Calculated properties

r²SCAN with HSE06 band edges predicts that a native Al interstitial (Al_i) in AlGa7O12 (space group P-1, no. 2) (growth conditions giving the lowest defect formation energy) (remark: further charges may be stable) has a formation energy with the Fermi level at midgap of 0.99 eV.
r2SCAN gives Mn2FeRh3 (space group P4/mmm) an elastic stiffness C11 of 300 GPa, an elastic stiffness C12 of 145 GPa, an elastic stiffness C13 of 138 GPa, an elastic stiffness C33 of 285 GPa, an elastic stiffness C44 of 101 GPa and an elastic stiffness C66 of 103 GPa.
r²SCAN+rVV10 gives Ag2CsSbCl6 (space group R3, no. 146) an average partial charge on cesium by Bader partitioning of 0.88 e, an average partial charge on silver by Bader partitioning of 0.61 e, an average partial charge on antimony by Bader partitioning of 1.68 e and an average partial charge on chlorine by Bader partitioning of -0.63 e.
r²SCAN+rVV10 gives amorphous zinc germanium tungsten aluminum oxide (Ge/(Zn+Ge+W+Al) = 0.25, W/(Zn+Ge+W+Al) = 0.2, Al/(Zn+Ge+W+Al) = 0.05) (remark: a learned potential made the glass; this method failed its lab check; its conductivities tend to be low) an AF thermal conductivity at 600 K of 0.679 W/m·K.
r2SCAN predicts that Cu2ScS3 (space group C2/m) has a formation energy per atom of -1.0 eV atom⁻¹.
r2SCAN gives Al2AuCu (space group Pmm2, no. 25) a reflectance at a wavelength of 450 nm of 67 %, a reflectance at a wavelength of 550 nm of 69 %, a reflectance at a wavelength of 633 nm of 71 % and a reflectance at a wavelength of 650 nm of 71 %.
HSE06 gives Cl on O's site next to In on Zn's site in wurtzite ZnO (space group P63mc) (remark: shallow levels aren't counted) a charge state stable across the entire band gap of 2 e.
r2SCAN predicts that the (101) surface of Rb2O2 (space group Immm) (ending in Rb over 2 O) (remark: The ionisation energy lies outside the usual range, so it may be wrong) has an E_surf of 0.3 J/m².
rev-vdW-DF2 predicts that Ge on the Si site (Ge_Si) (site 2 of 2) in TiW2Si2C5 (space group R3m, no. 160) (1/8 substitution) has a DOS near EF (about ±0.4 eV) of 0.406 states/eV per atom.
r²SCAN+rVV10 with HSE06 band edges predicts that Sb on Te's site in β-TeO2 (space group Pbca) has a number of unpaired electrons in the +1 charge state of 0.00, a number of unpaired electrons in the 0 charge state of 1 and a number of unpaired electrons in the -1 charge state of 0.00.
r²SCAN+D3(BJ) predicts that HfS2Cl2 (space group C2/m) (remark: doubtful) has an electron effective mass m* of 1.21 mₑ.
PBEsol predicts that Li3AsO4 (space group I-42m) (remark: without LO-TO splitting) has a highest-frequency Γ mode without LO–TO splitting of 775 cm-1. When Li3AsO4 (Pnma) is measured, the highest zone-centre phonon is 888 cm⁻¹ (powder, infrared absorption).
LDA gives Sn2SrSe4 (space group Fdd2, no. 43) (remark: it relaxed far from the starting structure) a calculated minimum vertical gap between the valence and conduction bands of 1.09 eV.
r²SCAN+U gives LaMnO3 (space group P63/mmc) a formation energy per atom of -2.9 eV atom⁻¹. Experimentally, LaMnO3 (Pnma) has a formation enthalpy of -1425 kJ/mol (298.15 K, experimental standard enthalpy).
r2SCAN predicts that Zn3Cu3Ni5 (space group P1, no. 1) has an absorptive part of the interband relative permittivity at 0.5 eV of 85, an absorptive part of the interband relative permittivity at 0.75 eV of 48, an absorptive part of the interband relative permittivity at 1 eV of 35, an absorptive part of the interband relative permittivity at 1.25 eV of 28, an absorptive part of the interband relative permittivity at 1.5 eV of 23 and an absorptive part of the interband relative permittivity at 2 eV of 17.
r2SCAN predicts that a neutral vacancy on the Pd sublattice (V_Pd) in Pd2PtFe3 (space group Cmmm, no. 65) (36-atom supercell, referenced to the pure elements) (remark: doubtful: it includes the strain energy of another functional's geometry) has a defect formation energy of 1.8 eV.
r²SCAN+SOC predicts that half-Heusler VRuSb (space group F-43m) has a spin splitting of the valence band of 0.00 meV and a conduction-band spin splitting of 0.00 meV.
r2SCAN predicts that CaLiSb (space group Pnma, no. 62) has a bulk modulus of 38 GPa.
r²SCAN+rVV10 predicts that a random substitutional alloy of Mn0.062Sn0.938S (space group Pnma, no. 62) has a ΔH_mix of 27.7 meV atom⁻¹, a regular-solution interaction parameter of 0.946 eV per shared site, a net magnetic spin moment μ_spin of 0.00 Bohr magnetons per atom, a calculated density of 5.01 g/cm³ and a (V − V_Vegard)/V_Vegard of 1.2 %.
r²SCAN+rVV10 predicts that C13H12ClNO (space group P-1, no. 2) has an average Bader volume per C atom of 10.3 Å^3, an average Bader volume per H atom of 5.9 Å^3, an average Bader volume per O atom of 15.6 Å^3, an average Bader volume per N atom of 12.1 Å^3 and an average Bader volume per Cl atom of 32.1 Å^3.
HSE06 predicts that a Ba-on-Mg antisite (Ba_Mg) in 1:2 ordered perovskite barium magnesium niobate has a transition level (2+/0) above Ev of 1.44 eV and a transition level (2+/0) below Ec of 2.84 eV.
r2SCAN gives Ni6HfGe4 (space group P-6m2, no. 187) a 4p orbital population per Ge atom (occupied states) of 3.1 and a centroid of the occupied Ge 4p PDOS (EF = 0) of -4.42 eV.
r²SCAN+rVV10 gives C14H18Br4GeN2 (space group Cmce) a Vzz(N) of -2.61 ×10²¹ V/m², an electric field gradient asymmetry η at the nitrogen nucleus of 0.55, a N quadrupolar coupling constant CQ (absolute value) of 1.29 MHz, a highest zero-field quadrupole resonance frequency of the N nuclei of 1.14 MHz, a Vzz(Ge) of 1.15 ×10²¹ V/m² and an electric field gradient asymmetry η at the germanium nucleus of 0.63.
SCAN gives Hf2SrBaO6 (space group Pm, no. 6) (remark: doubtful: it includes the strain energy of another functional's geometry) a formation energy per atom of -3.5 eV atom⁻¹.